Calculated properties

Compound  Symmetry  Case  Functional  Remark  Result  experiment
MgCl₆  P1̄, #2  -  HSE06  -  calculated band gap 3.76 eV  -
Y₂RhSi  Amm2, #38  -  r2SCAN  -  absorption of a small sphere in water (400 to 700 nm) 20 μm²/μm³; absorption of a small sphere in water (700 to 1350 nm) 4.7 μm²/μm³  -
SrPtSiGe₂  Fmm2, #42  -  r2SCAN  -  mean distance from Si to its 4 nearest neighbours 2.577 Å  -
SrNiRhCu  R3m  -  r2SCAN  -  absorption of a small sphere in water (400 to 700 nm) 15 μm²/μm³; absorption of a small sphere in water (700 to 1350 nm) 4.3 μm²/μm³  -
TiSi₂(111) (Fddd) on cubic La₂O₃(110)  -  -  r²SCAN+rVV10  this method failed a lab check: work of separation  work of separation 1.05 J/m²  -
MgTa5N6  P63/mmc  -  r2SCAN  -  bulk modulus 314 GPa  -
ZrSnO₄  Cmmm, #65  interstitial Li  the study of a defect (r²SCAN, against HSE06's band edges)  -  defect's formation energy in mid-gap, under the growth that favours it -0.53 eV; interstitial's formation energy in mid-gap, from its element -2.51 eV  -
Rh2CuZn3  Cmmm  -  HSE06  without LO-TO splitting  highest zone-center phonon frequency 251 cm-1  -
Ru₂VGa  P4/mmm, #123  -  r2SCAN  -  electrons per atom (filled shells, Ru 4d) 7.4; band centre from the Fermi level (filled shells, Ru 4d) -3.12 eV; electrons per atom (filled shells, V 3d) 3.7; band centre from the Fermi level (filled shells, V 3d) -3.07 eV; electrons per atom (filled shells, Ga 4s) 1.0; band centre from the Fermi level (filled shells, Ga 4s) -7.96 eV  -
V₂O₅  C2, #5  -  r²SCAN+rVV10  -  volume 11.5 Å³/atom  V2O5 (Pmmn): volume 12.65 Å³/atom (diffraction)
Sc₃Ge₂  P4/mbm, #127  -  r2SCAN  -  reflectance (450 nm) 44 %; reflectance (550 nm) 49 %; reflectance (633 nm) 48 %; reflectance (650 nm) 48 %  -
PbZrS₃  Pnma, #62  evaluated at temperature T = 300 K  r2SCAN  -  median free path (heat carriers) 10 nm; median speed (heat carriers) 1.6 km/s; median lifetime (heat carriers) 6.6 ps  -